| Compound | Symmetry | Case | Functional | Remark | Result | measured |
|---|---|---|---|---|---|---|
| orthorhombic Au2PdCa5 | Pbam | - | r2SCAN | - | ΔE_hull 26 meV/atom; E_coh 3.32 eV per atom; DOS(EF) 0.51 per eV per atom; γ_band 9.68 mJ/(mol K²); volumetric mass density 5.26 g/cm^3; spin-orbit-corrected formation energy per atom -0.652 eV per atom | - |
| hafnium silicon oxynitride glass (Hf0.87Si0.13O1.797N0.135) | - | - | r2SCAN+rVV10 | a learned potential made the glass | vibrational entropy at 300 K 2.35 k_B per atom; ZPVE 72.3 meV/atom | - |
| Ta0.75Ti0.15Ba0.1O2.27 glass | - | - | r2SCAN+rVV10 | a learned potential made the glass | vibrational entropy at 300 K 2.50 k_B per atom; ZPVE 70.4 meV/atom | - |
| tetragonal Pt4La2As3P | P-4m2 | - | r2SCAN | - | ΔE_hull 91 meV/atom; E_coh 5.31 eV per atom; DOS(EF) 0.27 per eV per atom; γ_band 6.3 mJ/(mol K²); volumetric mass density 11.25 g/cm^3; spin-orbit-corrected formation energy per atom -1.031 eV per atom | - |
| monoclinic Ni2BaGe2 | C2/m | - | r2SCAN | - | ΔE_hull 0.0 meV/atom; E_coh 4.34 eV per atom; DOS(EF) 0.37 per eV per atom; γ_band 4.35 mJ/(mol K²); volumetric mass density 6.47 g/cm^3 | - |
| rhombohedral Co3Pt2 | R-3m | fixed Pt2Cu3 cell | PBEsol+DMFT | - | Sommerfeld coefficient γ 113.40 mJ/(mol K²) | - |
| Nd3AgSiSe7 | P63 | - | r2SCAN+rVV10 | - | constant-volume heat capacity at 50 K 115 J/(mol K); constant-volume heat capacity at 100 K 210 J/(mol K); constant-volume heat capacity at 200 K 266 J/(mol K); constant-volume heat capacity at 298 K 283 J/(mol K); constant-volume heat capacity at 600 K 295 J/(mol K); constant-volume heat capacity at 1000 K 298 J/(mol K) | - |
| rhombohedral GaAu6Sr2Si | R-3m | - | r2SCAN | - | ΔE_hull 76 meV/atom; E_coh 3.70 eV per atom; DOS(EF) 0.30 per eV per atom; γ_band 7.2 mJ/(mol K²); volumetric mass density 10.61 g/cm^3; spin-orbit-corrected formation energy per atom -0.539 eV per atom | - |
| cubic Al2Sc6O | Fm-3m | - | r2SCAN | - | ΔE_hull 40 meV/atom; E_coh 4.76 eV per atom; DOS(EF) 0.82 per eV per atom; γ_band 17.46 mJ/(mol K²); volumetric mass density 3.28 g/cm^3 | - |
| hexagonal SrSe | P6_3/mmc | - | PET-OMAD-S (machine-learned potential) | - | entropy at 298.15 K 83.08 J/(mol K) | - |
| monoclinic BiNiY4 | P2_1/m | - | r2SCAN | - | ΔE_hull 51 meV/atom; E_coh 4.38 eV per atom; DOS(EF) 0.59 per eV per atom; γ_band 8.28 mJ/(mol K²); volumetric mass density 6.22 g/cm^3; spin-orbit-corrected formation energy per atom -0.470 eV per atom | - |
| La0.49Hf0.31Al0.2O1.66 glass | - | - | r2SCAN+rVV10 | a learned potential made the glass | vibrational entropy at 300 K 2.68 k_B per atom; ZPVE 62.7 meV/atom | - |
| monoclinic Ba6AsPo2I3 | C2/m | - | r2SCAN+rVV10 | - | ΔE_hull 2 meV/atom; E_coh 3.89 eV per atom; DOS(EF) 0.40 per eV per atom; γ_band 11.4 mJ/(mol K²); volumetric mass density 5.50 g/cm^3; spin-orbit-corrected formation energy per atom -1.712 eV per atom | - |
| hexagonal OsSc6Sb2 | P-62m | element: Os | r2SCAN, harmonic, at constant volume | - | harmonic heat capacity at 298 K by r2SCAN 213.3 J/(mol K) | - |
| tetragonal AlSr2O4 | I4/mmm | - | r2SCAN | - | ΔE_hull 60 meV/atom; E_coh 5.56 eV per atom; DOS(EF) 0.32 per eV per atom; γ_band 5.32 mJ/(mol K²); volumetric mass density 4.91 g/cm^3 | - |
| tetragonal AuCoLaGe2 | I-4m2 | - | r2SCAN | - | ΔE_hull 59 meV/atom; E_coh 4.54 eV per atom; DOS(EF) 0.30 per eV per atom; γ_band 3.55 mJ/(mol K²); volumetric mass density 9.30 g/cm^3; spin-orbit-corrected formation energy per atom -0.582 eV per atom | - |
| orthorhombic AlFeV | Imma | double counting: fixed, bands: r2scan, kelvin: 600 | r2SCAN+DMFT at 600 K with a fixed double counting | - | minimum of the magnetic-ion character at the VBM and at the CBM (DMFT, 0 if gapless or if the gap is set by a wide band) 0.00 %; electronic heat capacity coefficient by DMFT 21.6 mJ/(mol K²) | - |
| tetragonal SnBe2GeAs4 | I-4 | - | r2SCAN | - | 50 K vibrational entropy 20.8 J/(mol K); 100 K vibrational entropy 68.0 J/(mol K); 200 K vibrational entropy 154.4 J/(mol K); 298 K vibrational entropy 219.2 J/(mol K); 600 K vibrational entropy 347.2 J/(mol K); 1000 K vibrational entropy 447.2 J/(mol K) | - |
| tetragonal WGe2 | I4/mmm | - | PBEsol | - | wavenumber of the lowest-lying optical phonon at the Brillouin zone centre (negative if imaginary) 171.1 cm^-1; αV/3 (300 K) 8.682 ×10⁻⁶ K⁻¹; α⊥c(300 K) 7.705 ×10⁻⁶ K⁻¹; linear thermal expansivity along c at room temperature 10.63 ×10⁻⁶ K⁻¹; Gruneisen gamma at room temperature 1.902; molar heat capacity at constant pressure and 300 K 71.94 J/(mol K) | - |
| monoclinic B4C | Cm | - | r2SCAN | - | constant-volume heat capacity at 50 K 0.5 J/(mol K); constant-volume heat capacity at 100 K 4.5 J/(mol K); constant-volume heat capacity at 200 K 26.0 J/(mol K); constant-volume heat capacity at 298 K 51.0 J/(mol K); constant-volume heat capacity at 600 K 95.0 J/(mol K); constant-volume heat capacity at 1000 K 112.0 J/(mol K) | B4C (trigonal, R-3m): heat capacity = 52.51 J/(mol K) (298 K) |
| rhombohedral ScBi3S6 | R-3 | - | r2SCAN+rVV10 | - | 50 K vibrational entropy 58 J/(mol K); 100 K vibrational entropy 142 J/(mol K); 200 K vibrational entropy 274 J/(mol K); 298 K vibrational entropy 364 J/(mol K); 600 K vibrational entropy 532 J/(mol K); 1000 K vibrational entropy 658 J/(mol K) | - |
| CrVO4-type VInO4 | - | - | r2SCAN | - | average atomic volume at room temperature 13.67 Å^3/atom; crystal density (300 K) 4.65 g/cm^3; bulk modulus K0 in the static approximation 81 GPa; incompressibility at 0 K 80 GPa; incompressibility at room temperature 79 GPa; isobaric heat capacity at room temperature 110.4 J/(mol K) | volume = 13.53 Å³/atom (diffraction), bulk modulus = 69 GPa (powder, synchrotron X-ray diffraction in a diamond-anvil cell); VInO4 (phase not stated): density = 4.61 g/cm³ (crystalline phase) |
| orthorhombic AgPdYLa | Amm2 | - | r2SCAN | - | ΔE_hull 44 meV/atom; E_coh 4.31 eV per atom; DOS(EF) 0.68 per eV per atom; γ_band 6.44 mJ/(mol K²); volumetric mass density 7.25 g/cm^3 | - |
| NiCu | P-6m2 | - | r2SCAN | - | ΔE_hull 56 meV/atom; E_coh 4.22 eV per atom; DOS(EF) 0.58 per eV per atom; γ_band 2.74 mJ/(mol K²); volumetric mass density 9.31 g/cm^3 | - |